crystal; space group; case; functional; remark; result; lab value
Sr2CdReO6; C2/m; -; r²SCAN; -; size of the spin moment per rhenium atom with spin-orbit interaction included 0.39 μ_B; -
orthorhombic Sc₂AlN₃; Pmmn; -; GGA-PBEsol; -; "length of lattice vector a 3.054 Å; lattice parameter b 4.406 Å; lattice parameter c 9.166 Å; ρ 4.279 g/cm³; ⟨d_NN⟩ 2.127 Å"; -
monoclinic BiRhRuO₆; P2/c; -; r2SCAN+rVV10; -; "highest magnetic moment on any atom 1.04 μ_B; μ_0M 0.00 T; magnitude of the spin polarisation of the Fermi-level density of states 0.00 %; FM stabilisation energy against the most favourable competing order -52 meV per magnetic atom"; -
zinc-blende BP; -; -; LDA; -; CBM effective mass 0.31 m_e; electron mass = 0.67 m_e (zincblende, 300 K)
trigonal Rb₃Li₂NpCl₉; P-3m1; -; HSE; -; calculated E_g^dir 3.08 eV; -
Sc2Co; I4/mcm; -; GGA-PBEsol; -; formation energy per atom -0.26 eV/atom; formation enthalpy = -80.2 kJ/mol, or -0.277 eV per atom (by direct synthesis calorimetry)
K2CuPt2O6; C2/m; -; r2SCAN+U; -; formation energy per atom -1.12 eV/atom; -
PdPtAu6; P4/mmm; -; r²SCAN; -; K_0 169 GPa; -
TbPO₄(100)/ScPtSb(110); -; -; r2SCAN+rVV10; -; "W_sep 1.61 J/m^2; minimum distance across the interface d_min 2.06 Å; interface dipole (ID) -0.153 eV"; -
Hf4AgZn; P4/mmm; -; r²SCAN; -; average imaginary part of the interband relative permittivity (800–2500 nm) 30; -
P-6m2 MoP(10-10) on Pbcn AlTaO4(010); -; -; r2SCAN+rVV10; this method failed a lab check: work of separation; W_sep 0.711 J/m^2; -
orthorhombic Sr₂Rh₃Ir₂B₄; Fmmm; -; Eliashberg theory (on r2SCAN's linear response, with PBEsol's spin-orbit correction); -; "clean-limit coherence length (r2SCAN, with any SOC correction) 1004 nm; r2SCAN λ⟨ω²⟩ with spin-orbit correction where applied 622 meV²; Allen-Dynes logarithmic average frequency ω_ln (r2SCAN, any SOC correction included) 27.9 meV"; -
hexagonal CdSe(10-10)/InSb(110); -; -; r2SCAN+rVV10; -; "W_sep 0.36 J/m^2; minimum distance across the interface d_min 2.67 Å; interface dipole (ID) 0.38 eV"; -
trigonal IrCoCu₂Al₆; P3m1; -; r²SCAN; -; density of states within about 0.2 eV of the Fermi energy 0.227 states/eV per atom; -
tetragonal MnFe; P4/mmm; -; r²SCAN; -; mean atomic volume 12.7 A^3/atom; -
orthorhombic Ca₃Ni₄Ge₄; Immm; -; r²SCAN; -; worst-axis resistivity scaling figure of merit ρ_0 × λ 40.8 ×10⁻¹⁶ Ω m²; -
monoclinic FeSn(PO₄)₂(0 0 1) surface; P2₁/m; O-terminated, with P beneath; r2SCAN+U; -; surface formation energy 0.86 J/m^2; -
tetragonal LaZnAl₆; P4/mmm; -; r²SCAN; -; mean atomic volume 20.1 A^3/atom; -
rhombohedral Rb₃BiF₆; R3; -; SevenNet-l3i5 (machine-learned potential); -; formation energy per atom -2.72 eV/atom; -
orthorhombic Y₄SnSe₂; Cmcm; -; r2SCAN+rVV10; -; total spin magnetization with SOC 0.62 μB per formula unit; -
BaSn7S8; Cm; -; r2SCAN+rVV10; -; "ρ 4.92 g/cm³; energy relative to the most stable decomposition products 18 meV atom⁻¹; energy of cohesion 3.95 eV/atom"; -
rhombohedral LaMg₃Sb₃; R-3; -; r2SCAN + SOC; The undoped crystal's own electrons and holes change the coefficient by 10 μV/K or more up to 10¹⁸ per cm³ at 900 K, and the second set's often at heavier doping and lower temperature too. Those values hang on the gap, and on giving electrons and holes the same relaxation time. r2SCAN usually makes a gap too narrow. HSE06 gives these bands a gap of 0.97 eV; "a-axis Seebeck coefficient α_a (undoped, T = 600 K) -267 uV/K; a-axis Seebeck coefficient α_a (undoped, T = 900 K) -169 uV/K; Seebeck coefficient S_c of the undoped material at 600 K 801 uV/K; Seebeck coefficient S_c of the undoped material at 900 K 568 uV/K"; -
B3 MgSe; -; [001]–[110] shear strain: +3.38%; HSE; -; "⟨d_NN⟩ 2.568 Å; shortest Mg–X distance (X in the first shell) 2.568 Å; maximum distance from Mg to its first-shell neighbors 2.589 Å"; -
monoclinic Pd₅Pt₄; C2/m; -; PET-OMAD-S (machine-learned potential); -; mean atomic volume 14.7 A^3/atom; -
monoclinic Te₅S; C2; temperature: 600, bands: hse06, carriers: electrons, doping: 19; perturbation theory (r2SCAN); -; ε_∞ (AMSET input) 21.2; -
amorphous Ta79La14Al7 oxide; -; -; r2SCAN+rVV10; a learned potential made the glass; "isochoric specific heat capacity from harmonic phonons at 500 K 0.360 J/g·K; isochoric specific heat capacity from harmonic phonons at 600 K 0.373 J/g·K"; -
Sc2RuSn2; C2/m; -; r²SCAN; -; "nearest-neighbour Ru–Sn distance 2.60 Å; nearest-neighbour Sc–Ru distance 2.83 Å"; -
tetragonal Co₃PtAl₄; P4/mmm; -; r²SCAN; -; total spin magnetization with SOC 0.14 μB per formula unit; -
monoclinic Hf₃Zr₂S₉Te; Cm; freestanding sheet, 1-layer slab; rVV10; -; cleaving energy 0.34 J/m^2; -
Ti₂InN(0001)/Au₂O₃(010); -; -; r2SCAN+rVV10; this method failed a lab check: work of separation; W_sep 9.88 J/m^2; -
orthorhombic Be₄Si₂O₇(OH)₂; Cmc2₁; -; r²SCAN; -; "largest longitudinal component of the piezoelectric stress tensor in any direction 0.64 C/m²; maximum d_33 over all directions 2.5 pC/N; maximum shear piezoelectric charge constant 1.5 pC/N; abs(d_h) 5.1 pC/N; highest longitudinal piezoelectric coefficient g 50.2 mV m/N; max. thickness-mode k² 3.5 %"; -
monoclinic Hf₄ZrMo; C2/m; -; r²SCAN; -; "modulus of the molybdenum nuclear quadrupole coupling e²Qq/h 2.75 MHz; max. NQR freq. (Mo) 0.766 MHz"; -